Calculated properties

DFT-PBEsol gives rhombohedral ordered Al0.5In0.5N (R3m, No. 160) ((0001) in-plane biaxial strain of -1%) a lattice parameter along the a axis of 3.268 Å, a c of 16.48 Å, a theoretical density of 5.551 g/cm^3, an avg. NN distance rNN of 1.944 Å, a shortest bond length from In to its first coordination sphere of 2.091 Å and a longest In bond length in the first coordination shell of 2.170 Å.
PBEsol with the coupling to phonons predicts that hexagonal ZrBeB (P63/mmc, No. 194) has a Sommerfeld coefficient of 3.91 mJ/(mol K²).
DFT-PBE gives orthorhombic Ta2WNi2B (Cmcm, No. 63) a formation energy per atom of -0.41 eV atom⁻¹.
DFT (LDA) predicts that hexagonal In2GaAlO6 (P-6m2, No. 187) (biaxially strained by +2% in the (11-20) plane, cell otherwise fixed) has a calculated VBM–CBM gap of 1.52 eV.
PET-OMAD-S+D3(BJ) (machine-learned potential) predicts that tetragonal ordered ZnS0.5Te0.5 (P-4m2, No. 115) has a mean atomic volume of 22.6 A^3/atom.
PBE+D3(BJ) gives fcc silver a mean atomic volume of 16.9 A^3/atom. Experiment gives Ag (Fm-3m) a volume of 16.87 Å³/atom (diffraction).
r²SCAN+rVV10 gives tetragonal RbBrCl (I4/mmm, No. 139) a formation energy per atom of -1.53 eV atom⁻¹.
PBE+U predicts that rhombohedral cobalt orthovanadate (R-3m, No. 166) has a calculated Eg (direct) of 2.22 eV.
DFT-PBEsol gives covellite copper(II) sulfide (P63/mmc, No. 194) a formation energy per atom of -0.23 eV atom⁻¹. Measurements on it find a formation enthalpy of -53.1 kJ/mol (298 K).
DFT-PBE predicts that Ni2MnGa (I4/mmm) has a theoretical density of 8.26 g/cm^3, an energy above the convex hull of competing phases of 0 meV per atom, a cohesive energy (E_coh) of 4.29 eV atom⁻¹ and a total DOS at the Fermi energy of 0.44 per eV per atom. As measured, Ni2MnGa (L2_1, Fm-3m) has a density of 8.22 g/cm³ (single crystal, X-ray density from cell with a = 5.805 A, X-ray diffraction).
DFT (LDA) predicts that trigonal SrZn2Sb2 (P-3m1, No. 164) (cell parameters taken from CaZn2Sb2) has a N(E) within ~0.2 eV of EF of 0.047 states/eV per atom.
PBEsol+DMFT at 600 K with a fixed double counting gives tetragonal ZrMn2Si2 (I4/mmm, No. 139) (double counting: fixed, kelvin: 600) a share of the density of states projected onto magnetic ions at the poorer gap edge in dynamical mean-field theory (0 if there is no gap or a wide band sets it) of 0.0 %.
PET-OMAD-S (machine-learned potential) predicts that cubic ordered SrSe0.25S0.75 (Pm-3m, No. 221) has a polycrystalline shear wave velocity of 2.780 km/s and an elastic Debye temperature θD of 304.3 K.
DFT (r2SCAN) gives monoclinic palladium(II) bromide (C2/m, No. 12) a mean atomic volume of 29.3 A^3/atom. Experiment gives PdBr2 (C2/c) a volume of 27.39 Å³/atom (diffraction).
DFT (r2SCAN) gives GaAs: GaAs with 1 Te added and 3 As removed, in charge state −1, structure af545b an energy difference ΔE with respect to the starting configuration of -1.93 eV.
DFT-PBEsol gives cubic LuHfIr2 (Fm-3m, No. 225) a theoretical density of 17.39 g/cm^3 and a total DOS at the Fermi energy of 0.74 per eV per atom.
PET-MAD-S 1.6+D3(BJ) (machine-learned potential) gives a nanosheet of monoclinic SnGeS2Se2 (C2/m, No. 12) (1-layer) an energy of cleavage of 0.32 J m-2.
vdW-DF-cx predicts that Na2BaTeCl2 (P-3m1) has a mean atomic volume of 28.5 A^3/atom.
DFT (r2SCAN) predicts that orthorhombic ordered Cs0.75Rb0.25Pb (Cmcm, No. 63) has a theoretical density of 5.30 g/cm^3, an energy above the convex hull of competing phases of 47 meV per atom and a cohesive energy (E_coh) of 2.11 eV atom⁻¹.
r²SCAN linear response, Monte Carlo predicts that Rb2NiPdF6 (I4/mmm) has a linear-response Néel temperature TN of 35 K.
DFT (r2SCAN) predicts that cubic IrAsTe (P213, No. 198) has a formation energy per atom of -0.50 eV atom⁻¹.
hybrid DFT (HSE06) gives tetragonal KSnO2F (P4/mmm, No. 123) a calculated VBM–CBM gap of 1.54 eV.
DFT (r2SCAN) gives TiCo3Be2 (P-3m1) a total magnetic moment per atom of 0.00 μB/atom.
r²SCAN+U gives trigonal CsBi2Fe2O7 (P312, No. 149) a total magnetic moment per atom of 0.75 μB/atom.
hybrid DFT (HSE06) gives cubic perovskite KMnF3 (Pm-3m) a largest local moment of 4.25 μB, a μ_0M_s of 0.00 T and a lowest energy among non-FM spin configurations, referenced to FM of -34 meV per magnetic atom. In experiments on it, the ordered moment is 5 μB (perovskite, for Mn).
r²SCAN+rVV10 gives triclinic W2MoO2Br11 (P-1, No. 2) (remark: the magnetic order is undecided) a largest local moment of 2.06 μB, a μ_0M_s of 0.00 T and a lowest energy among non-FM spin configurations, referenced to FM of -195 meV per magnetic atom.
PET-OMat-S (machine-learned potential) gives fluorite-type strontium chloride ((001) in-plane biaxial strain of +1%) a mean atomic volume of 29.6 A^3/atom. Measurements on unstrained SrCl2 (Fm-3m) find a volume of 28.23 Å³/atom (diffraction).
r²SCAN+rVV10 gives orthorhombic YInF6 (Amm2, No. 38) a total magnetic moment per atom of 0.00 μB/atom.
phonons alone in r²SCAN, at 300 K predicts that tetragonal CaIr2Si2 (I4/mmm, No. 139) has an electron mean free path λ (300 K) of 15.8 nm.
DFT (LDA) gives cubic perovskite cesium calcium fluoride (P = 2 GPa) a mean atomic volume of 16.9 A^3/atom.
MACE-MPA-0+D3(BJ) (machine-learned potential) gives rhombohedral BiTaC2 (R3m, No. 160) (remark: doubtful: it relaxed to a cell whose proportions differ from the given one's by over 8%) a mean atomic volume of 17.1 A^3/atom.
DFT-PBEsol predicts that α-beryllium sulfate has a formation energy per atom of -1.96 eV atom⁻¹. Experiment gives BeSO4 (I-4) a formation enthalpy of -288.05 kcal/mol (α, 298 K).